{"formula": "BiSeI", "sg": "Pnma", "xc": "BEEF-vdW", "calculated lowest direct bandgap [eV]": 1.63, "experiment": "BiSeI (Pnma): smallest direct gap 1.39 eV (film, room-temperature photoluminescence peak)"}
{"formula": "triclinic Ag4P3Se4", "sg": "#2", "xc": "r2SCAN meta-GGA", "calculated lowest direct bandgap [eV]": 1.50}